Simulation summary

formula	symmetry	system	method	result	observed
molybdenum digermanide (MoGe₂)	P6₂22	no spin	r²SCAN	ΔEf -0.05 eV atom⁻¹	-
Cs2SiAs2	Ibam	electrons	r2SCAN + spin-orbit coupling	thermoelectric power at 600 K and a carrier density of 1e+18 cm⁻³ -718 μV/K; thermoelectric power at 600 K and a carrier density of 1e+19 cm⁻³ -520 μV/K; thermoelectric power at 600 K and a carrier density of 1e+20 cm⁻³ -322 μV/K; thermoelectric power at 600 K and a carrier density of 1e+21 cm⁻³ -131 μV/K	-
intermetallic Mg₂AlSn	P2₁/m	-	r²SCAN	average volume of magnesium atoms by Bader partitioning 7.9 Å³; average volume of aluminum atoms by Bader partitioning 31.2 Å³; average volume of tin atoms by Bader partitioning 46.0 Å³	-
bismuth telluride (Bi₃Te₄)	Cmmm	-	r2SCAN+rVV10	ε2 at 0.5 eV excluding the intraband (Drude) term 6.3; ε2 at 0.75 eV excluding the intraband (Drude) term 1.7; ε2 at 1 eV excluding the intraband (Drude) term 1.2; ε2 at 1.25 eV excluding the intraband (Drude) term 7.8; ε2 at 1.5 eV excluding the intraband (Drude) term 37; ε2 at 2 eV excluding the intraband (Drude) term 37	-
strontium hafnium tin oxide (Sr₄Hf₃SnO₁₂)	P1̄	(010)-oriented surface, terminated by 2 O over SrO, from the bulk band edges	r²SCAN	valence band maximum below the vacuum level 6.61 eV	-
Cs4CdSb2Cl12	R-3m	electrons	r2SCAN + spin-orbit coupling	thermoelectric power at room temperature and a carrier density of 1e+18 cm⁻³ -510 μV/K; thermoelectric power at room temperature and a carrier density of 1e+19 cm⁻³ -314 μV/K; thermoelectric power at room temperature and a carrier density of 1e+20 cm⁻³ -136 μV/K; thermoelectric power at room temperature and a carrier density of 1e+21 cm⁻³ -16 μV/K	-
dinickel phosphide (Ni₂P)	Fm3̄m	-	r²SCAN	volume 11.7 Å3/atom	Ni2P (P-62m): volume 11.17 Å³/atom (diffraction)
magnesium cadmium oxide (Mg₃CdO₄)	Pmn2₁	p-type carriers	HSE06 + spin-orbit coupling	maximum PF/τ at room temperature 23 ×10¹⁰ W/(m K² s); maximum PF/τ at 600 K 35 ×10¹⁰ W/(m K² s); maximum PF/τ at 900 K 36 ×10¹⁰ W/(m K² s)	-
TiRh2Al3	P4/mmm	+0.75% biaxial strain in the (001) plane	HISS	lowest zone-center optical phonon frequency (negative if imaginary) 119.2 1/cm	-
Ta₄GeSiC₂	P6̄m2	-	r²SCAN	(ρλ)_max (worst transport axis) 16.6 ×10⁻¹⁶ Ω m²	-
BiTeS	C2/m	-	r2SCAN+rVV10	λ_dip (reflectance) 560 nm; R at the reflectance dip 40 %	-
Ba₄BiTe₂Br	I4/mmm	on the lattice of Sr4BiTe2Br	r²SCAN	calculated minimum direct band gap 0.331 eV	-
magnesium indium gallium iodide (Mg₂InGaI₆)	P2₁/m	-	HSE	calculated electronic band gap 2.80 eV	-
potassium samarium selenide (KSmSe₂)	R3̄m	at 300 K	r2SCAN+rVV10	median speed of heat-carrying phonons along the lowest-κ direction 0.96 km/s; median lifetime of heat-carrying phonons along the direction of lowest thermal conductivity 12 ps	-
calcium cobalt fluoride (CaCoF₅)	C2/c	-	r2SCAN+U	calculated minimum vertical gap between the valence and conduction bands 2.68 eV	-
Ca2Cu3AlGe4	P-4m2	-	r²SCAN	G 46.8 GPa; Young's modulus of elasticity 119 GPa; Poisson's ratio ν 0.27; crystallographic density Dx 5.53 g/cm3; bulk modulus of elasticity 84.8 GPa; Ranganathan–Ostoja-Starzewski anisotropy index 0.05	-